Calculated properties

Formula  Space group  System  Method  Remark  Result  measured
Na5 O4 Y1  Immm, no. 71  -  r²SCAN  -  magnetic moment 0.00 μ_B/atom  -
Cd1 S1 Se1 Zn1  P3m1, no. 156  under biaxial strain of +1% in the (0001) plane  PBEsol+U  -  E_strained − E_unstrained 1.354 meV per atom; mean biaxial stress (tension positive) 0.974 GPa  -
Ag1 La1 Zn3  I4mm, no. 107  -  r²SCAN  -  crystallographic density D_x 7.26 g/cc; energy relative to the most stable decomposition products 40 meV per atom; cohesive energy E_c 2.53 eV atom⁻¹; density of states at the Fermi energy 0.81 per eV per atom  -
T2-MgAl2C2  -  [11-20] axis strained uniaxially by -2%  PBEsol  -  softest optical mode frequency at q = 0 (negative if unstable) 211.8 1/cm; orientation-averaged phonon thermal conductivity at room temperature 17.92 W m⁻¹ K⁻¹; κ_ph(300 K) perpendicular to the c axis 20.18 W m⁻¹ K⁻¹; c-axis component of the lattice thermal conductivity tensor at room temperature 13.40 W m⁻¹ K⁻¹; direction-averaged lattice contribution to the thermal conductivity at room temperature with every element isotopically pure 18.40 W m⁻¹ K⁻¹  -
La1 O2 Rb1  R-3m, no. 166  -  r²SCAN  -  calculated E_g 3.91 eV  -
Br6 Mn1 Ti2  C2/m, no. 12  -  r2SCAN+U  -  V/N 28.8 Å³ per atom  -
Cu1 F6 Ni2  C2/m, no. 12  -  PBE  -  magnetic moment 0.33 μ_B/atom  -
Co2 Ge1 Li2 O5  Cc, no. 9  -  r2SCAN+U  -  V/N 11.1 Å³ per atom  -
Cu2Sb-type MnAlGe  P4/nmm  -  LDA  -  V/N 14.0 Å³ per atom  volume = 15.15 Å³/atom (diffraction)
B2 Co4 Hf3 Ni1  P4/mbm, no. 127  double counting: fixed, kelvin: 600  PBEsol+DMFT at 600 K with a fixed double counting  -  smaller of the magnetic-ion shares of the valence and conduction band edge states in DMFT, taken as 0 when no gap exists or a wide band sets it 0.0 %  -
Al3 As2 P1  P3m1, no. 156  under biaxial strain of -1% in the (10-10) plane  PBEsol  -  CBM effective mass 0.31 m0  -
Cd5 Gd1 Pt2  Pmmn, no. 59  -  r²SCAN  -  highest magnetic moment on any atom 7.06 μB; magnetic polarization J 0.00 T; magnitude of the spin polarization at the Fermi level 0.0 %; energy by which FM order is favored over the best competing order -9 meV per magnetic atom  -
Cl1 H3 Li4  Pm-3m, no. 221  -  PET-OMAD-S (machine-learned potential)  doubtful: the cell and its end members may not have kept one structure  excess enthalpy over a mechanical mixture of Fm-3m LiCl and Fm-3m LiH 132.8 meV per atom  -
AgF (argentous fluoride)  C2/c, no. 15  -  r²SCAN  -  magnetic moment 0.00 μ_B/atom  -
CrSb2S4I  C2/m  -  r2SCAN+rVV10  -  V/N 24.4 Å³ per atom  -
chalcopyrite lithium gallium ditelluride  I-42d, no. 122  -  PBEsol  -  formation enthalpy -0.58 eV atom⁻¹  -
Co2 Nb1 Pd1  I4/mmm, no. 139  -  r²SCAN  -  crystallographic density D_x 9.57 g/cc; energy relative to the most stable decomposition products 132 meV per atom; cohesive energy E_c 5.06 eV atom⁻¹; density of states at the Fermi energy 0.63 per eV per atom  -
BiTeI  P3m1  -  rev-vdW-DF2  -  crystallographic density D_x 6.70 g/cc; energy relative to the most stable decomposition products -32 meV per atom  density = 6.91 g/cm³
vacancy-ordered double perovskite thallium hexachlorozirconate  Fm-3m, no. 225  -  HSE06  -  calculated minimum direct band gap 4.69 eV; bandgap calculated with spin–orbit coupling (SOC) 4.50 eV  -
Ag2 Hg1 I2 S1  Cmc2_1, no. 36  -  r2SCAN+D4  -  crystallographic density D_x 6.26 g/cc; energy relative to the most stable decomposition products 1 meV per atom  Ag2 Hg1 I2 S1 (orthorhombic): density = 6.35 g/cm³ (X-ray density)
I2 La1 Li1  P6_3/mmc, no. 194  -  r2SCAN+rVV10  -  magnetic moment 0.00 μ_B/atom  -
Au1 Rb1 Te1  Cmcm, no. 63  -  r2SCAN+rVV10  -  V/N 36.8 Å³ per atom  Au1 Rb1 Te1 (P63/mmc): volume = 32.81 Å³/atom (diffraction)
ordered AlP0.5As0.5  P3m1, no. 156  -  PBEsol  -  stiffness matrix element C33 158.9 GPa; stiffness matrix element C44 33.21 GPa; VRH Poisson's ratio 0.280; Vickers hardness (empirical model) 6.177 GPa; polycrystalline P-wave velocity 6.605 km/s; polycrystalline shear wave velocity 3.653 km/s  -
PbNi(SeO3)2  Cmc21  -  r2SCAN+U  -  crystallographic density D_x 5.94 g/cc; energy relative to the most stable decomposition products -11 meV per atom  PbNi(SeO3)2 (β, orthorhombic): density = 5.996 g/cm³ (single crystal, calculated from X-ray cell)
GeTe (germanium(II) telluride)  Cmc2_1, no. 36  -  r2SCAN+rVV10  -  shear elastic modulus 14.2 GPa; Young's modulus of elasticity 36 GPa  GeTe (R3m): shear modulus = 20 GPa (resonant ultrasound spectroscopy at room temperature); GeTe (rhombohedral, R3m): Young's modulus = 58.5 GPa (ceramic, 300 K, derived from ultrasonic sound velocities)
Cu1 Mn2 Se3 Tl1  Cmme, no. 67  -  r²SCAN  -  magnetic moment 0.00 μ_B/atom  -
In2 P3 S12 Sc1  I-4, no. 82  -  r2SCAN+rVV10  -  magnetic moment 0.00 μ_B/atom  -
Gd6 S11  Pm, no. 6  -  PBE  -  crystallographic density D_x 5.91 g/cc; cohesive energy E_c 5.11 eV atom⁻¹  -
Cl1 I1 Zr1  Pnma, no. 62  -  a learned potential, on a structure that the potential relaxed and DFT didn't  -  volume of the MLFF-optimized structure without DFT optimization 26.91 Å³ per atom; MLFF formation energy E_form of the MLFF-optimised structure without DFT re-optimisation -1.458 eV atom⁻¹; ML-potential decomposition energy (negative if stable, structure relaxed by the potential and not by DFT) 28 meV per atom  -
InAs (indium monoarsenide)  -  (110) surface slab, thickness ≈ 13 Å, Sb substituted for the outermost As  SCAN  -  E_vac − E_CBM 4.29 eV  -
RuOsAl2  P4/mmm  -  PBEsol  -  calculated E_g 0.00 eV  -
Ba2NiIrO6  R-3m  -  r²SCAN  -  crystallographic density D_x 7.64 g/cc; cohesive energy E_c 5.21 eV atom⁻¹  -